Computed values

Compound  Symmetry  experiment  Functional  Result
orthorhombic In$_{2}$Mg$_{3}$Sn  Cmmm  -  DFT-r2SCAN  distance to the convex hull 96 meV/atom; E$_{coh}$ 2.29 eV per atom; electronic density of states at the Fermi level N(E$_{F}$) 0.36 per eV per atom; band value of the electronic specific heat coefficient 5.10 mJ/(mol K²); mass per unit volume 5.00 g/cm³; DFT+SOC formation energy -0.088 eV per atom
tetragonal AlGeHf$_{4}$  I422  -  DFT-r2SCAN  distance to the convex hull 0.0 meV/atom; E$_{coh}$ 6.03 eV per atom; electronic density of states at the Fermi level N(E$_{F}$) 0.58 per eV per atom; band value of the electronic specific heat coefficient 8.16 mJ/(mol K²); mass per unit volume 11.46 g/cm³; DFT+SOC formation energy -0.543 eV per atom
Ba7Ga4Ge9  Fmm2  -  DFT-r2SCAN  distance to the convex hull 2 meV/atom; E$_{coh}$ 3.68 eV per atom; electronic density of states at the Fermi level N(E$_{F}$) 0.37 per eV per atom; band value of the electronic specific heat coefficient 17.6 mJ/(mol K²); mass per unit volume 5.47 g/cm³
orthorhombic Al$_{3}$Au$_{4}$Mg$_{2}$  Cmce  -  DFT-r2SCAN  distance to the convex hull 64 meV/atom; E$_{coh}$ 3.57 eV per atom; electronic density of states at the Fermi level N(E$_{F}$) 0.29 per eV per atom; band value of the electronic specific heat coefficient 6.12 mJ/(mol K²); mass per unit volume 9.48 g/cm³; DFT+SOC formation energy -0.499 eV per atom
monoclinic AuPdY$_{2}$  P2$_{1}$/m  -  DFT-r2SCAN  distance to the convex hull 0.0 meV/atom; E$_{coh}$ 4.88 eV per atom; electronic density of states at the Fermi level N(E$_{F}$) 0.55 per eV per atom; band value of the electronic specific heat coefficient 5.20 mJ/(mol K²); mass per unit volume 8.64 g/cm³; DFT+SOC formation energy -0.963 eV per atom
hexagonal NiPZr  P$\bar{6}$m2  -  DFT-r2SCAN  distance to the convex hull 0.0 meV/atom; E$_{coh}$ 5.83 eV per atom; electronic density of states at the Fermi level N(E$_{F}$) 0.60 per eV per atom; band value of the electronic specific heat coefficient 4.23 mJ/(mol K²); mass per unit volume 6.80 g/cm³
tetragonal InRh$_{5}$Y$_{4}$  P4/mmm  -  DFT-r2SCAN  distance to the convex hull 44 meV/atom; E$_{coh}$ 5.41 eV per atom; electronic density of states at the Fermi level N(E$_{F}$) 0.42 per eV per atom; band value of the electronic specific heat coefficient 10.0 mJ/(mol K²); mass per unit volume 8.51 g/cm³
LaPtPO  P4/nmm  -  DFT-r2SCAN  distance to the convex hull 73 meV/atom; E$_{coh}$ 6.06 eV per atom; electronic density of states at the Fermi level N(E$_{F}$) 0.32 per eV per atom; band value of the electronic specific heat coefficient 3.00 mJ/(mol K²); mass per unit volume 8.74 g/cm³; DFT+SOC formation energy -2.087 eV per atom
cubic Al$_{16}$Os$_{7}$Zr$_{6}$  Fm$\bar{3}$m  -  DFT-r2SCAN  distance to the convex hull 17 meV/atom; E$_{coh}$ 5.76 eV per atom; electronic density of states at the Fermi level N(E$_{F}$) 0.55 per eV per atom; band value of the electronic specific heat coefficient 37.4 mJ/(mol K²); mass per unit volume 8.21 g/cm³; DFT+SOC formation energy -0.639 eV per atom
orthorhombic Cr$_{14}$MoV  Cmmm  -  DFT-r2SCAN  distance to the convex hull 40 meV/atom; E$_{coh}$ 3.67 eV per atom; electronic density of states at the Fermi level N(E$_{F}$) 0.19 per eV per atom; band value of the electronic specific heat coefficient 7.2 mJ/(mol K²); mass per unit volume 6.91 g/cm³
rhombohedral Ir$_{2}$MgZn$_{6}$  R$\bar{3}$m  -  DFT-r2SCAN  distance to the convex hull 96 meV/atom; E$_{coh}$ 2.97 eV per atom; electronic density of states at the Fermi level N(E$_{F}$) 0.26 per eV per atom; band value of the electronic specific heat coefficient 5.58 mJ/(mol K²); mass per unit volume 10.61 g/cm³; DFT+SOC formation energy -0.210 eV per atom
orthorhombic GaPtV$_{6}$  Amm2  -  DFT-r2SCAN  distance to the convex hull 99 meV/atom; E$_{coh}$ 4.86 eV per atom; electronic density of states at the Fermi level N(E$_{F}$) 0.80 per eV per atom; band value of the electronic specific heat coefficient 15.12 mJ/(mol K²); mass per unit volume 8.65 g/cm³; DFT+SOC formation energy -0.292 eV per atom
CrCo3P4  Pm  -  DFT-r2SCAN  distance to the convex hull 21 meV/atom; E$_{coh}$ 4.41 eV per atom; electronic density of states at the Fermi level N(E$_{F}$) 0.28 per eV per atom; band value of the electronic specific heat coefficient 5.28 mJ/(mol K²); mass per unit volume 6.37 g/cm³
monoclinic InSbTe$_{4}$  C2/m  -  r2SCAN+rVV10  distance to the convex hull 89 meV/atom; E$_{coh}$ 2.72 eV per atom; electronic density of states at the Fermi level N(E$_{F}$) 0.45 per eV per atom; band value of the electronic specific heat coefficient 6.30 mJ/(mol K²); mass per unit volume 6.65 g/cm³; DFT+SOC formation energy -0.146 eV per atom
La2AgO4  I4/mmm  -  DFT-r2SCAN  distance to the convex hull 0.0 meV/atom; E$_{coh}$ 5.89 eV per atom; electronic density of states at the Fermi level N(E$_{F}$) 0.08 per eV per atom; band value of the electronic specific heat coefficient 1.26 mJ/(mol K²); mass per unit volume 7.00 g/cm³
Y7AgS5  Cmcm  -  DFT-r2SCAN  distance to the convex hull 2 meV/atom; E$_{coh}$ 5.39 eV per atom; electronic density of states at the Fermi level N(E$_{F}$) 0.52 per eV per atom; band value of the electronic specific heat coefficient 16.0 mJ/(mol K²); mass per unit volume 4.97 g/cm³
trigonal ordered YMg$_{0.5}$Zn$_{1.5}$  P$\bar{3}$m1  -  DFT-r2SCAN  distance to the convex hull 33 meV/atom; E$_{coh}$ 2.75 eV per atom; electronic density of states at the Fermi level N(E$_{F}$) 0.54 per eV per atom; band value of the electronic specific heat coefficient 3.81 mJ/(mol K²); mass per unit volume 5.31 g/cm³
tetragonal FeO$_{7}$RhSr$_{3}$  I4mm  -  DFT-r2SCAN  distance to the convex hull 17 meV/atom; E$_{coh}$ 5.18 eV per atom; electronic density of states at the Fermi level N(E$_{F}$) 0.25 per eV per atom; band value of the electronic specific heat coefficient 7.0 mJ/(mol K²); mass per unit volume 5.83 g/cm³
ScW2Mo3  P4/mmm  -  DFT-r2SCAN  distance to the convex hull 81 meV/atom; E$_{coh}$ 6.07 eV per atom; electronic density of states at the Fermi level N(E$_{F}$) 0.72 per eV per atom; band value of the electronic specific heat coefficient 10.20 mJ/(mol K²); mass per unit volume 11.74 g/cm³; DFT+SOC formation energy 0.084 eV per atom
LaPd  Pnma  -  DFT-r2SCAN  distance to the convex hull 0.0 meV/atom; E$_{coh}$ 4.86 eV per atom; electronic density of states at the Fermi level N(E$_{F}$) 0.64 per eV per atom; band value of the electronic specific heat coefficient 3.00 mJ/(mol K²); mass per unit volume 7.98 g/cm³
orthorhombic PdYb  Pnma  PdYb (CsCl-type, Pm-3m): Sommerfeld coefficient = 220 mJ/(mol K²) (polycrystal, residual C/T as T approaches 0 K, in magnetically ordered state, approximate, specific heat); PdYb (Pm-3m): formation enthalpy = -132 kJ/mol (Knudsen effusion mass loss and mass spectrometry)  DFT-r2SCAN  distance to the convex hull 0.0 meV/atom; E$_{coh}$ 3.90 eV per atom; electronic density of states at the Fermi level N(E$_{F}$) 2.11 per eV per atom; band value of the electronic specific heat coefficient 9.92 mJ/(mol K²); mass per unit volume 10.52 g/cm³; DFT+SOC formation energy -0.867 eV per atom
tetragonal Al$_{4}$CoCu$_{3}$  P4/mmm  -  DFT-r2SCAN  distance to the convex hull 21 meV/atom; E$_{coh}$ 4.15 eV per atom; electronic density of states at the Fermi level N(E$_{F}$) 0.16 per eV per atom; band value of the electronic specific heat coefficient 3.12 mJ/(mol K²); mass per unit volume 5.93 g/cm³
tetragonal B$_{2}$RhRuY  I$\bar{4}$m2  -  DFT-r2SCAN  distance to the convex hull 39 meV/atom; E$_{coh}$ 6.33 eV per atom; electronic density of states at the Fermi level N(E$_{F}$) 0.13 per eV per atom; band value of the electronic specific heat coefficient 1.55 mJ/(mol K²); mass per unit volume 7.37 g/cm³
tetragonal Au$_{5}$Mg$_{4}$Pd  P4/mmm  -  DFT-r2SCAN  distance to the convex hull 54 meV/atom; E$_{coh}$ 3.33 eV per atom; electronic density of states at the Fermi level N(E$_{F}$) 0.31 per eV per atom; band value of the electronic specific heat coefficient 7.3 mJ/(mol K²); mass per unit volume 11.46 g/cm³; DFT+SOC formation energy -0.532 eV per atom